DFT results

Calculations on indium(III) selenide (space group Imm2, no. 44) with r2SCAN+rVV10 yield a pressure coefficient of the highest-frequency mode of 4.7 cm-1/GPa, a Grüneisen parameter γ_i of the highest-wavenumber mode of 0.58, a minimum mode Grüneisen parameter γ_min (ω ≥ 50 cm-1) of -0.1 and a K of 29 GPa. Measurements on In2Se3 (beta' (monoclinic, layered), C2/m) find a bulk modulus of 41.7 GPa (powder, synchrotron XRD in diamond anvil cell).
Calculations on the (114) surface of TaMn3Pd12 (space group P4/mmm) with DFT (r2SCAN) yield a work function of 4.76 eV.